Simulation summary

We ran optB88-vdW+U on trigonal V2HfBaO8 (space group P-3m1, #164) ((10-10) plane strained biaxially by +2%) and found that its calculated band gap is 3.3 eV.
We ran r2SCAN+rVV10 on orthorhombic Au3Ba3As2 (space group Cmcm, #63) and found that its density of states at the Fermi energy including spin-orbit interaction is 0.26 per eV per atom.
When an As-on-Ge substitution in orthorhombic Ag2GeO3 (space group P212121, #19) is calculated with HSE06, the donor level (+1/0) above Ev is 1.23 eV and the donor level (+1/0) below Ec is 0.09 eV.
We ran r²SCAN on γ-BeLi2SiO4 (for T = 600 K) and found that its cubic anharmonic force as a percentage of the harmonic force at classical thermal displacements is 22, its percent 4-phonon contribution to τ⁻¹ of heat-carrying phonons is 10 and its coherence contribution to lattice thermal conductivity in percent is 15.
When half-Heusler BiPdLa is calculated with optB88-vdW, the elastic stiffness c33 is 125 GPa, the elastic stiffness c44 is 27.2 GPa and the elastic stiffness c66 is 27.2 GPa.
When the marcasite RuP2 (101) surface (outermost layer P, subsurface Ru) is calculated with r²SCAN, the surface formation energy is 1.6 J/m².
We ran r2SCAN with HSE06 band edges on an Ag-on-Te antisite in monoclinic ordered AgTe0.5S1.5 (space group Cc, #9) and found that its unpaired electron count at charge +2 is 1, its unpaired electron count at charge +1 is 0.00, its unpaired electron count at charge 0 is 1, its unpaired electron count at charge -1 is 0.00, its unpaired electron count at charge -2 is 1 and its unpaired electron count at charge -3 is 0.00.
We ran r2SCAN+rVV10 on the 119Sn Mössbauer effect in monoclinic SnCdAg2Se3S (space group Cm, #8) and found that its δIS (Sn, rel. to CaSnO3 or SnO2) is 1.62 mm/s, its quadrupolar splitting for Sn is 0.06 mm/s, its electric field gradient Vzz at Sn is -0.66 ×10²¹ V/m² and its Sn quadrupolar asymmetry parameter ηQ is 0.68.
We ran r²SCAN on a Sn–Be defect pair (Sn_Ga–Be_Ga) in β-Ga2O3 (space group C2/m, #12) and found that its donor level (+1/0) above Ev is 0.03 eV.
When rhombohedral SnSbAsSe (space group R3m, #160) is calculated with r2SCAN+rVV10, the mean net atomic charge of Sn from Bader analysis is 0.76 e, the mean net atomic charge of Sb from Bader analysis is 0.38 e, the mean net atomic charge of As from Bader analysis is -0.38 e and the mean net atomic charge of Se from Bader analysis is -0.76 e.
We ran r2SCAN+rVV10 on the 237Np Mössbauer effect in rhombohedral NpBa3KS6 (space group R-3c, #167) and found that its Np isomer shift relative to NpAl2 is -22 mm/s.
We ran r2SCAN+rVV10 on tetragonal MoCdTeO6 (space group P-421m, #113) and found that its rate of change of the band gap with pressure is -48.0 meV/GPa, its calculated V(dE_g/dV) is 3.09 eV, its calculated volume deformation potential of the minimum direct band gap is 2.61 eV and its bulk modulus under hydrostatic loading is 64.3 GPa.
When PtSn (10-10)/chromium antimonide (10-10) is calculated with r2SCAN+rVV10, the work of separation W_sep is 2.34 J/m², the shortest interfacial contact distance is 2.75 Å and the CPD is -0.49 eV.
We ran r²SCAN on monoclinic Ag2RhCa8 (space group C2/m, #12) and found that its hyperbolic window width is 0.00 eV and its absorptive part ε2 of the interband dielectric function averaged from 800 to 2500 nm is 29.
We ran HSE06 on monoclinic ZnMg4SeTe4 (space group Cm, #8) ((001) plane strained biaxially by +2.25%) and found that its maximum first-shell bond length around zinc is 2.717 Å and its out-of-plane strain ε⊥ for the (001) orientation is -2.447 %.
When trigonal Sb2Te3 (space group P-3m1, #164) is calculated with r2SCAN and r2SCAN+rVV10, the frequency of the highest polar LO mode is 168 cm⁻¹.
When the 189Os Mössbauer effect in cubic AlOsNbMg (space group F-43m, #216) is calculated with r²SCAN, the δ(Os) relative to the ¹⁸⁹Ir source is -0.63 mm/s and the Mössbauer quadrupole coupling of osmium is 0.00 mm/s.
We ran r²SCAN on orthorhombic GaV2Ti (space group Ama2, #40) and found that its formation enthalpy is -0.3 eV per atom.
We ran r2SCAN + spin-orbit coupling on monoclinic IrSnS (space group P21/c, #14) (remark: The undoped crystal's own electrons and holes change the coefficient by 10 μV/K or more up to 10¹⁹ per cm³ at 600 K and up to 10¹⁹ at 900 K, and the second set's often at heavier doping and lower temperature too. Those values hang on the gap, and on giving electrons and holes the same relaxation time. r2SCAN usually makes a gap too narrow. HSE06 gives these bands a gap of 0.70 eV) and found that its σ/τ in the direction of maximum conductivity at zero doping and T = 300 K is 0.0048 ×10¹⁸ per Ω m s, its σ/τ in the direction of maximum conductivity at zero doping and T = 600 K is 0.35 ×10¹⁸ per Ω m s, its σ/τ in the direction of maximum conductivity at zero doping and T = 900 K is 1.9 ×10¹⁸ per Ω m s, its relaxation-time-normalized conductivity at 300 K (undoped, second-highest principal value) is 0.0036 ×10¹⁸ per Ω m s, its relaxation-time-normalized conductivity at 600 K (undoped, second-highest principal value) is 0.22 ×10¹⁸ per Ω m s and its relaxation-time-normalized conductivity at 900 K (undoped, second-highest principal value) is 1.1 ×10¹⁸ per Ω m s.
We ran perturbation theory (r2SCAN) on rhombohedral Bi2Te3 (space group R-3m) (temperature: 300, bands: hse06, carriers: holes, doping: 19) and found that its high-frequency dielectric constant used as input to AMSET is 22.9.
When melt-quenched amorphous B20.9Y11.7Mg9.2O58.2 is calculated with r2SCAN+rVV10 (remark: a learned potential made the glass), the mass per unit volume is 3.541 g cm⁻³, the modulus of elasticity in tension is 88.074 GPa, the ⟨CN_cation⟩ is 4.695, the average bond length is 1.953 Å and the ΔE_form is -3.069 eV per atom.
We ran r²SCAN on monoclinic Hf5O2 (space group C2/c, #15) and found that its average Bader volume of Hf is 18.9 Å^3 and its average Bader volume of O is 9.9 Å^3.
When monoclinic Th4GeTe4 (space group C2/m, #12) is calculated with r2SCAN+rVV10, the bulk resistivity times mean free path along the axis where the product is largest is 109 ×10⁻¹⁶ Ω m².
We ran r²SCAN on monoclinic Sc12C5S (space group C2/m, #12) and found that its shortest Sc–C bond length is 2.29 Å and its shortest Sc–S bond length is 2.51 Å.
When monoclinic CoGeAsO6 (space group C2/c, #15) is calculated with r2SCAN+U shifted to the HSE06 gap, the static refractive index n(0) is 2.25, the high-frequency relative permittivity is 5.05, the 589 nm refractive index is 2.56, the Δn(λ → ∞) is 0.085, the 589 nm birefringence is 0.258 and the photon energy at which the direct absorption coefficient reaches 1 μm⁻¹ is 2.34 eV.
When BiInS3 (space group P21/m) is calculated with GW (G0W0 from r2SCAN), the calculated band gap is 2.1 eV. As measured, BiInS3 (Pnma) has a band gap of 1.3 eV (film, 500 nm, optical absorption).
When Zr3Ag2 (space group I4/mmm) is calculated with r²SCAN, the Zr-4d N(EF) per eV per Zr atom is 0.80 and the Ag-4d N(EF) per eV per Ag atom is 0.063.
We ran r²SCAN on rhombohedral Al3Cu3Ru (space group R3m, #160) (-1% uniaxial strain parallel to [11-20]) and found that its calculated band gap is 0.0 eV.
We ran r2SCAN+U on Ba5Mo2O10 (space group Cc) and found that its formation enthalpy is -2.7 eV per atom.
We ran vdW-DF2 on NbAu2Zn (space group Fm-3m) (remark: without LO-TO splitting) and found that its highest phonon wavenumber at q = 0 (without LO–TO splitting) is 108 cm⁻¹.
When orthorhombic Ni7PtCoFe3 (space group Pmmm, #47) ((001) plane strained biaxially by +1%) is calculated with HSE06, the average volume per atom is 12 Å3/atom.
We ran r2SCAN shifted to the HSE06 gap on orthorhombic Ba3BP3O12 (space group Ibca, #73) and found that its index of refraction along a at a wavelength of 589 nm is 1.65, its index of refraction along b at a wavelength of 589 nm is 1.66 and its refractive index at 589 nm for light polarized along c is 1.63.